Calculated properties

According to r2SCAN, ZrRh in Pnma, no. 62 has an E<sub>f</sub> of -0.87 eV per atom. At the r2SCAN, from the optical spectrum level, Ba<sub>2</sub>Rh<sub>3</sub>Ir<sub>2</sub>B<sub>4</sub> in Fmmm, no. 69 (wavelength: 633, thickness: 10) shows a ħω_p (Drude) of 3.00 eV. At the PBE level, K<sub>4</sub>Cr<sub>3</sub>F<sub>12</sub> in P4/mmm, no. 123 shows a largest local moment of 2.90 Bohr magnetons, a volume magnetization μ<sub>0M</sub> of 0.41 T, an absolute DOS spin polarization at E<sub>F</sub> of 100 % and an E(lowest non-FM order) − E(FM) of 16 meV per magnetic atom. According to r2SCAN+rVV10, Cs2RbMnCl6 in C2/m (remark: the magnetic order is undecided) has a largest local moment of 3.63 Bohr magnetons, a volume magnetization μ<sub>0M</sub> of 0.15 T and an E(lowest non-FM order) − E(FM) of 0.0 meV per magnetic atom. At the HSE06 level, (NO<sub>2</sub>)H<sub>4</sub>F<sub>5</sub> in I-4, no. 82 shows a calculated lowest direct bandgap of 6.07 eV. At the r2SCAN level, TiBeSi in P-6m2, no. 187 shows a crystallographic density D<sub>x</sub> of 3.73 g/cm3, an energy relative to the most stable decomposition products of 43 meV/atom, a cohesive energy E<sub>c</sub> of 4.93 eV per atom and an electronic density of states at the Fermi level N(E<sub>F</sub>) of 0.21 per eV per atom. At the r2SCANh level, LuTaO<sub>3</sub>(TeO<sub>3</sub>) in Pna2<sub>1</sub>, no. 33 shows a calculated lowest direct bandgap of 4.14 eV, a calculated band gap with SOC of 3.95 eV, a crystallographic density D<sub>x</sub> of 8.01 g/cm3 and an energy relative to the most stable decomposition products of 98 meV/atom. According to PBEsol+DMFT at 600 K with a fixed double counting, orthorhombic Fe<sub>3</sub>B (double counting: fixed, kelvin: 600) has a magnetic-ion contribution to the states at the poorer edge of the DMFT gap (0 if there is no gap or a wide band sets it) of 0.0 %. According to r2SCAN, Na<sub>2</sub>CdSe<sub>2</sub> in Pbcn, no. 60 has an E<sub>f</sub> of -1.06 eV per atom. At the r2SCAN level, Co<sub>3</sub>InN in Pm-3m, no. 221 shows a crystallographic density D<sub>x</sub> of 9.10 g/cm3, an energy relative to the most stable decomposition products of 41 meV/atom, a cohesive energy E<sub>c</sub> of 4.27 eV per atom and an electronic density of states at the Fermi level N(E<sub>F</sub>) of 0.31 per eV per atom. At the r2SCAN+rVV10 level, BaSrPt<sub>2</sub>P<sub>2</sub> in P-3m1, no. 164 shows a smallest principal plasma frequency ħω_p of 1.12 eV, a solar absorptance α<sub>s</sub> (flat surface) of 47 %, a plasmonic quality factor −ε<sub>1</sub>/ε<sub>2</sub> at 633 nm of 0.62 and a reflectance at 633 nm of 57 %. At the r2SCAN+rVV10 level, Pb<sub>4</sub>Se<sub>3</sub>Cl<sub>2</sub> in P-3m1, no. 164 shows a magnetic moment per atom of 0.00 μ_B/atom. According to r2SCAN, Mn<sub>3</sub>RuN in Pm-3m, no. 221 has a largest local moment of 3.06 Bohr magnetons, a volume magnetization μ<sub>0M</sub> of 0.00 T, an absolute DOS spin polarization at E<sub>F</sub> of 0.0 % and an E(lowest non-FM order) − E(FM) of -153 meV per magnetic atom. According to PBEsol, wurtzite ZnS (-1% axial strain in the [0001] direction) (remark: without LO-TO splitting) has a highest-frequency Γ mode without LO–TO splitting of 344 1/cm. In the lab, unstrained ZnS (F-43m) shows a highest zone-centre phonon of 277 cm⁻¹ (Raman scattering at room temperature). According to r2SCAN, LiPt<sub>3</sub>O<sub>4</sub> in P-43n, no. 218 (nonmagnetic calculation) has a crystallographic density D<sub>x</sub> of 12.20 g/cm3, a cohesive energy E<sub>c</sub> of 4.68 eV per atom and an electronic density of states at the Fermi level N(E<sub>F</sub>) of 0.101 per eV per atom. At the r2SCAN level, Rb2SeF6 in Fm-3m shows a r2SCAN electronic dielectric constant of 2.27. At the r2SCAN+rVV10 level, La(CN<sub>2</sub>)Cl in P2<sub>1</sub>/m, no. 11 shows a bulk modulus K of 86 GPa. According to HSE06, with the vacuum from r2SCAN+rVV10, the Sr<sub>2</sub>ZnN<sub>2</sub>(110) surface in I4/mmm, no. 139 has a surface ionisation energy calculated with HSE06 of 3.60 eV and a surface electron affinity χ calculated with HSE06 of 1.91 eV. At the G0W0@r2SCAN level, Cs2SiF6 in Fm-3m (start: r²SCAN) shows a smallest vertical quasi-particle gap at the G₀W₀ level with an r²SCAN reference of 11.97 eV and a ΔE<sub>g</sub> (direct minus fundamental, G0W0 from r²SCAN) of 0.00 eV. At the DFT code (rVV10) level, the solid with formula unit GaY[Ir(CN)<sub>6</sub>]2 shows an elastic stiffness under uniform volumetric strain of 23.8 GPa, an E<sub>bind</sub>(H<sub>2</sub>O) of 57.7 kJ mol⁻¹ and a mass per unit volume of 2.44 g/cm3. At the r2SCAN+rVV10 level, BeSn(PO<sub>4</sub>)<sub>2</sub> in P-4, no. 81 (remark: without LO-TO splitting) shows a highest-frequency Γ mode without LO–TO splitting of 1197 1/cm. According to WC, rock-salt ZrN (-2.25% (001) biaxial strain) has a min. optical phonon freq. at Γ (imag. as negative) of 481.4 1/cm. According to HSE06, alpha-CsSnI<sub>3</sub> has a magnetic moment per atom of 0.00 μ_B/atom. At the r2SCAN level, Re<sub>2</sub>N in P6<sub>3</sub>/mmc, no. 194 shows a crystallographic density D<sub>x</sub> of 18.74 g/cm3, an energy relative to the most stable decomposition products of 46 meV/atom and an electronic density of states at the Fermi level N(E<sub>F</sub>) of 0.34 per eV per atom.